Simulation summary

According to a Pourbaix diagram (r²SCAN, with tabulated energies of ions and oxides), Ca2Hf7O16 (R-3, rhombohedral) (pH: 7) has a ΔG_pbx (pH 7, 1.23 V) of 0.09 eV per atom, an atomic fraction lost to dissolution or gas evolution at pH 7 and 1.23 V (excluding O and H) of 22 % and a V(O-containing solid products)/V(parent) at pH 7, E = 1.23 V of 0.8.